r2SCAN run on quaternary Heusler MnCoNiSn finished: mean Bader charge (Mn) = 0.61 e, mean Bader charge (Co) = -0.28 e, mean Bader charge (Ni) = -0.50 e, mean Bader charge (Sn) = 0.16 e
r2SCAN+SOC run on MgCrIr4Ga2 (space group P4/mmm) finished: magnetic anisotropy energy = 3.3 meV per magnetic atom
B1WC run on C2HgN2O2 (space group Cmce) finished: theoretical smallest direct gap = 4.970 eV; vs lab value: optical gap 4.4 eV (optical measurement)
r2SCAN run on YTh5N4 (space group P-3m1) finished: theoretical band gap = 0.00 eV
r2SCAN run on orthorhombic Pd5CuAu6 (space group Immm) finished: plasma frequency = 5.64 eV, rms Fermi velocity = 6.58 ×10⁵ m/s, resistivity times mean free path = 11.9 ×10⁻¹⁶ Ω m², lowest plasma frequency = 5.39 eV, highest plasma frequency = 5.94 eV, resistivity times mean free path along best axis = 11.2 ×10⁻¹⁶ Ω m²
r2SCAN run on tetragonal Zr2GeSiTe2 (space group P-4m2) finished: electron phonon coupling lambda = 0.19, three lowest branches share of lambda = 16 %, superconducting temperature = 0.00 K, superconducting temperature anisotropic = 0.00 K, Sommerfeld coefficient with phonon enhancement = 3.6 mJ/(K² mol of formula units), states of both spins at Fermi level = 0.22 per eV per atom
r2SCAN+rVV10 run on triclinic C16H12Cl2CoN8 (space group P-1) finished: field gradient Vzz (Co) = 11.2 ×10²¹ V/m², field gradient's asymmetry (Co) = 0.24, quadrupole coupling size (Co) = 113 MHz, highest NQR line (Co) = 24.2 MHz, field gradient Vzz (Cl) = 36.0 ×10²¹ V/m², field gradient's asymmetry (Cl) = 0.04
r2SCAN run on cubic MgAg2In (space group Fm-3m) finished: shear modulus = 26.0 GPa, Young's modulus = 70.3 GPa, Poisson ratio = 0.35, density = 7.87 g/cm³, hydrostatic bulk modulus = 80.1 GPa, universal anisotropy index = 7.0
r2SCAN+rVV10 run on ZrGe2 (010) grown on BaCO3 (101) (remark: this method failed a lab check: work of separation) finished: work of separation = 0.79 J/m²
r2SCAN run on monoclinic Al2(Se2O5)(SeO3)2 (space group Pc) finished: shear modulus = 41.6 GPa, Young's modulus = 105 GPa, Poisson ratio = 0.26, density = 4.00 g/cm³, hydrostatic bulk modulus = 73.0 GPa, universal anisotropy index = 0.41
r2SCAN+rVV10 run on Sn (100) on Ru-terminated RuSi (111) (caesium chloride type) finished: work of separation = 2.61 J/m², work of adhesion (at most twice the metal's surface energy) = 1.19 J/m², contact angle = 0 degrees, spacing = 1.82 Å
r2SCAN+rVV10 run on monoclinic C24H16N2 (space group Cm) finished: mean Bader charge (C) = 0.07 e, mean Bader charge (H) = 0.06 e, mean Bader charge (N) = -1.29 e
r2SCAN run on tetragonal Y2Mn3Si5 (space group P4/mnc) finished: volume = 15.6 Å³ per atom
r2SCAN run on B20 RuGe finished: formation energy = -0.26 eV per atom
r2SCAN run on monoclinic Ca3Ir2Ge4 (space group C2/m) finished: absorption of a small sphere in water (400 to 700 nm) = 16 μm²/μm³, absorption of a small sphere in water (700 to 1350 nm) = 6.4 μm²/μm³
r2SCAN run on trigonal Tl2HfF6 (space group P-3m1) finished: field gradient Vzz (Tl) = -2.18 ×10²¹ V/m², field gradient's asymmetry (Tl) = 0.00, field gradient Vzz (Hf) = 6.75 ×10²¹ V/m², field gradient's asymmetry (Hf) = 0.00, quadrupole coupling size (Hf) = 550 MHz, highest NQR line (Hf) = 118 MHz
r2SCAN run on hexagonal LaNiCu4 (space group P-6m2) finished: bulk modulus = 118 GPa
N12 run on rhombohedral Pd2CuSn4 (space group R-3m), ε_biax = +1.6% in the (10-10) plane finished: volume = 20.8 Å³ per atom
r2SCAN run on trigonal Mg3RhPt2(10-10) surface (space group P-3m1), thickness t = 3.8 Å finished: work function = 3.49 eV
r2SCAN+rVV10 run on trigonal Th2COTe (space group P3m1) finished: shear modulus = 56 GPa, Young's modulus = 143 GPa
vdW-DF-cx run on monoclinic NbPtS2Se2 (space group Pm) (remark: doubtful: it includes the strain energy of another functional's geometry) finished: formation energy = -0.65 eV per atom
r2SCAN+rVV10 shifted to the HSE06 gap run on triclinic C10H23NOZn (space group P-1) finished: refractive index at long wavelengths = 1.60, electronic permittivity = 2.55, refractive index at 589 nm = 1.61, birefringence at long wavelengths = 0.017, birefringence at 589 nm = 0.019, Abbe number = 57
r2SCAN+U+rVV10 run on monoclinic (H3O)Cr(H5O2)F5·2H2O (space group Pc) finished: energy above hull = 3 meV/atom, density = 2.07 g/cm³
r2SCAN run on zircon-type EuCrO4 finished: mean interband ε2 from 800 to 2500 nm = 3.9
HSE06+SOC run on Mg3Sn(CO3)4 (space group R32), holes (remark: The holes are so heavy that they may hop rather than move in bands, which the calculation assumes) finished: Seebeck coefficient at 300 K (doping 1e+18 per cm³) = 752 μV/K, Seebeck coefficient at 300 K (doping 1e+19 per cm³) = 553 μV/K, Seebeck coefficient at 300 K (doping 1e+20 per cm³) = 355 μV/K, Seebeck coefficient at 300 K (doping 1e+21 per cm³) = 160 μV/K
r2SCAN run on AgCoS2 (space group R-3m) finished: rms displacement along one axis at 0 K (Ag) = 0.052 Å, rms displacement along one axis at 0 K (Co) = 0.036 Å, rms displacement along one axis at 0 K (S) = 0.045 Å
r2SCAN run on SrMg4Cu2 (space group P42/mnm) finished: colour CIELAB (L*) = 91, colour CIELAB (a*) = -3, colour CIELAB (b*) = 3, colour CIELAB (C*) = 4
r2SCAN run on Ti2ZnIn (space group I4/mmm) finished: electrons per atom (filled shells, In 5p) = 3.0, band centre from the Fermi level (filled shells, In 5p) = -2.87 eV
the study of a defect (r2SCAN, against HSE06's band edges) run on orthorhombic ordered Mg2.5Zn0.5N2 (space group Pmmn), Ga_{i} finished: defect's formation energy in mid-gap, under the growth that favours it = 0.14 eV
HSE06+D3 run on rhombohedral MoTe2 (molybdenum(IV) telluride) (space group R3m) (remark: without LO-TO splitting) finished: highest zone-center phonon = 309 cm⁻¹; vs lab value: MoTe2 (P63/mmc): highest zone-centre phonon 290 cm⁻¹ (micro-Raman)
r2SCAN run on orthorhombic Co2Ni4Si3 (space group Pnma) finished: shear modulus = 97.2 GPa, Young's modulus = 255 GPa
r2SCAN+rVV10 run on monoclinic La2EuGe2S8 (space group Cc) finished: magnetic moment = 0.54 μB per atom